La2Ru2I (space group P-6m2) by r²SCAN+rVV10 => mass density 7.02 g/cm³, signed distance to the hull of all other phases (positive above) 8 meV per atom, atomisation energy per atom 5.34 eV atom⁻¹, electronic DOS g(E_F) 0.45 per eV per atom
BaLa2W2O3N4 (space group I4/mmm) by r²SCAN+rVV10 => mass density 8.92 g/cm³, signed distance to the hull of all other phases (positive above) 42 meV per atom, atomisation energy per atom 6.64 eV atom⁻¹, electronic DOS g(E_F) 0.13 per eV per atom
ordered Sc0.5In0.5N (space group P-4m2) by PBEsol => volume per atom 14.8 A^3/atom
WS2 grown in a hydrogen ambient (10^0 bar, 1100 °C, anion share 0.8) with Nb at a doping level of 10^20.7 cm⁻³ by VASP (PBEsol with hybrid band edges) (remark: hydrogen from H2 or its compound with the anion, whichever gives it the lower chemical potential) => decimal logarithm of the hole number density per cubic centimetre 20.70, acceptor level measured from the valence-band edge 0.186 eV, solid solubility as log10(atoms/cm³) 20.50, μ − μ_sat 0.140 eV
h-boron nitride by HSE06+D3 => net magnetic moment μ 0.00 μ_B/atom
K2HfS2F2 (space group C2/c) by HSE06 => computed band gap E_g 3.83 eV
NiRhO(PO4) (space group C2/c) by r²SCAN+U => mass density 5.16 g/cm³
Na2TlLuO4 (space group P2/c), temperature: 300 by Boltzmann equation in PET-MAD, on a structure that the potential relaxed and DFT didn't => proportion of lattice thermal conductivity due to interband phonon tunnelling at 300 K (Boltzmann transport, machine-learned interatomic potential) 12 %, four-phonon scattering fraction for heat-carrying phonons at 300 K (BTE, MLIP) 11 %, MLIP-BTE mean free path Λ_50 at 50% thermal conductivity accumulation at 300 K 22.0 nm
ilmenite-type magnesium metagermanate (space group R-3) by r2SCAN => conduction-band density of states effective mass 0.36 m0, m*_e along the lightest axis 0.35 m0, electron effective mass in the heaviest direction 0.40 m0, interband spacing to the next-higher band at the electron band edge 3.01 eV, density of states effective mass of holes m_dh 10.88 m0, hole effective mass in the lightest direction 2.95 m0
CsNa2Bi (space group Fm-3m) by HSE06 => computed direct band gap 0.63 eV
magnesium molybdate (space group Imm2) by PBE => formation energy -2.29 eV atom⁻¹ [experiment: MgMoO4 (C2/m): formation enthalpy -329.9 kcal/mol (298 K)]
ZrCuSn (space group Pnma) by r2SCAN => formation energy -0.43 eV atom⁻¹
GeSb2Se4 (space group R3m), sheet, 1 layer by LDA => cleaving energy 0.34 J m⁻²
hexagonal lithium iodide by r²SCAN+rVV10 => formation energy -1.36 eV atom⁻¹ [experiment: LiI (NaCl type, Fm-3m): formation enthalpy -64.6 kcal/mol (298 K)]
ZrTaW2Si8 (space group C222) by PBEsol => formation energy -0.45 eV atom⁻¹
Bi2Te2S (space group R-3m) by HSE06+D3 => computed band gap E_g 0.44 eV [experiment: band gap 0.22 eV (polycrystal, from the Seebeck coefficient against temperature)]